First-principles data

r2SCAN meta-GGA gives PdTaTi2 (P4/mmm, No. 123) a N(E_F) including spin-orbit coupling of 0.83 per eV per atom. HSE06 hybrid DFT gives VPt (P21/m) (on the lattice of VNi) a lowest ω_opt(Γ) (< 0 if imaginary) of 119.6 1/cm. r2SCAN meta-GGA predicts that Hg2P3Cl (C2/c, No. 15) has an incompressibility of 56 GPa. r2SCAN+rVV10 gives C9H11AlO2S (P-1, No. 2) a ΔE_hull of 262 meV per atom, a cohesive energy of 4.78 eV per atom and a theoretical density of 1.41 g/cm³. r2SCAN+rVV10 predicts that Pmn21 WTe2(001) on I4/mmm NbPd3(101) has a work of separation of 1.62 J/m², a minimum atom–atom distance between film and substrate of 2.54 Å and a CPD of 0.05 eV. r2SCAN meta-GGA predicts that SnGaAu (P4/nmm, No. 129) has a volume of 22 Å³ per atom. HSE06 hybrid DFT gives Tc2MoLa4LiO12 (P-1, No. 2) a volume of 13 Å³ per atom. r2SCAN+U predicts that Ta3CrSr4O12 (Im-3m, No. 229) has a computed insulating-spin bandgap of 3.09 eV. r2SCAN meta-GGA gives In2MgGeN4 (I-42m, No. 121) a ΔE_hull of 40 meV per atom, a cohesive energy of 4.07 eV per atom and a theoretical density of 5.84 g/cm³. HSE06 hybrid DFT gives ZrHfLa2Ge2 (Immm, No. 71) an incompressibility of 69 GPa. r2SCAN meta-GGA predicts that AgGaSe2O6 (Pnma, No. 62) has a formation energy of -1.0 eV per atom. Stillinger-Weber (force field) gives Hg3S2Se (P31m, No. 157) (remark: without LO-TO splitting) a highest Γ-point phonon frequency of 343 1/cm. r2SCAN+U predicts that CuDy2SrO5 (Pnma, No. 62) has a volume of 13 Å³ per atom. Experiment gives it a volume of 13.41 Å³/atom (diffraction). r2SCAN + SOC predicts that conduction electrons in HfSr6O8 (Fm-3m, No. 225) has a peak τ-scaled power factor σS²/τ at 300 K of 8.2 ×10¹⁰ W/(m K² s), a peak τ-scaled power factor σS²/τ at 600 K of 28 ×10¹⁰ W/(m K² s) and a peak τ-scaled power factor σS²/τ at 900 K of 53 ×10¹⁰ W/(m K² s). GFN1-xTB (tight binding) gives r-BN (R3m) (-1% biaxial strain in the (0001) plane) (remark: without LO-TO splitting) a highest Γ-point phonon frequency of 1316 1/cm. Measurements on unstrained BN (rhombohedral, ABC stacking, R3m) find a highest zone-centre phonon of 1366 cm⁻¹ (powder, Raman spectroscopy). r2SCAN meta-GGA predicts that IrMo2Nb3 (Cmmm, No. 65) has a C44 of 83.3 GPa, a C55 of 86.1 GPa and a C66 of 153 GPa. r2SCAN meta-GGA gives Sr2VO3(PO4) (Cm) (remark: signs depend on the cell's orientation) an electro-optic coefficient r11 of -6.22 pm/V, an electro-optic coefficient r13 of 1.98 pm/V, an electro-optic coefficient r51 of 1.16 pm/V, an electro-optic coefficient r62 of 0.55 pm/V, an electro-optic coefficient r53 of -0.22 pm/V and an electro-optic coefficient r31 of 0.21 pm/V. HSE06 hybrid DFT gives a substitutionally disordered alloy of BiV0.25As0.75O4 (I41/a, No. 88) a computed band gap of 3.8 eV. r2SCAN+rVV10 gives CsBeUS4 (P21/m) a formation energy of -1.5 eV per atom. r2SCAN+U predicts that MnF3 (Pm-3m, No. 221) has an average Bader volume per Mn atom of 7.4 Å³ and an average Bader volume per F atom of 14.9 Å³. r2SCAN meta-GGA predicts that PuBaN2 (P63/mmc, No. 194) has a nitrogen 2p occupation number per atom of 4.1 and a N 2p-band center vs. E_F (occupied states) of -2.32 eV. r2SCAN meta-GGA predicts that cubic antiperovskite Ca3GeO (Pm-3m) has an electric field gradient V_zz at Ca of -3.90 ×10²¹ V/m², a quadrupole asymmetry parameter for calcium of 0.00, a magnitude of C_Q(Ca) of 3.85 MHz, a highest-frequency Ca NQR line of 0.825 MHz, an electric field gradient V_zz at Ge of 0.00 ×10²¹ V/m² and an electric field gradient V_zz at O of 0.00 ×10²¹ V/m². r2SCAN meta-GGA gives Bi3KO4Br2 (Amm2, No. 38) an incompressibility of 43 GPa. r2SCAN meta-GGA predicts that SnZnCu2SeS3 (P1, No. 1) has a volume of 21 Å³ per atom. HSE06 + SOC predicts that p-type conduction in TaBaF7 (P21/m, No. 11) (remark: The holes are so heavy that they may hop rather than move in bands, which the calculation assumes) has a S at carrier concentration 1e+18 cm⁻³ and T = 900 K of 877 μV K⁻¹, a S at carrier concentration 1e+19 cm⁻³ and T = 900 K of 679 μV K⁻¹, a S at carrier concentration 1e+20 cm⁻³ and T = 900 K of 480 μV K⁻¹ and a S at carrier concentration 1e+21 cm⁻³ and T = 900 K of 282 μV K⁻¹. r2SCAN+U predicts that Cr2SiO4 (Fddd, No. 70) (calculated at 600 K) has an upper cut-off frequency enclosing 50% of the integrated spectral thermal conductivity κ(ω) for 100 nm grains of 109 1/cm and an upper cut-off frequency enclosing 90% of the integrated spectral thermal conductivity κ(ω) for 100 nm grains of 252 1/cm. r2SCAN meta-GGA gives Au3PtBa (P63/mmc, No. 194) a N_5d(E_F) of Ba in states/(eV·Ba atom) of 0.25, a N_5d(E_F) of Pt in states/(eV·Pt atom) of 0.43 and a N_5d(E_F) of Au in states/(eV·Au atom) of 0.083. r2SCAN+rVV10 predicts that GaAs (110) with a K3P (10-10) overlayer has a work of separation of 0.544 J/m², a minimum atom–atom distance between film and substrate of 2.48 Å and an interfacial dipole of -2.54 eV. rSCAN gives Zn2AgKF6 (P4/mmm, No. 123) (remark: doubtful: it includes the strain energy of another functional's geometry) a formation energy of -2.4 eV per atom. r2SCAN meta-GGA predicts that VMgAsO6 (P-31c, No. 163) has an average Bader volume per Mg atom of 5.0 Å³, an average Bader volume per V atom of 6.1 Å³, an average Bader volume per As atom of 5.7 Å³ and an average Bader volume per O atom of 12.4 Å³. r2SCAN meta-GGA predicts that Au3AgBa6 (P21/m, No. 11) has an average Bader volume per Ba atom of 37.0 Å³, an average Bader volume per Ag atom of 51.1 Å³ and an average Bader volume per Au atom of 50.3 Å³. r2SCAN+U+rVV10 predicts that Mn3VBr8 (R-3m) has a formation energy of -1.2 eV per atom.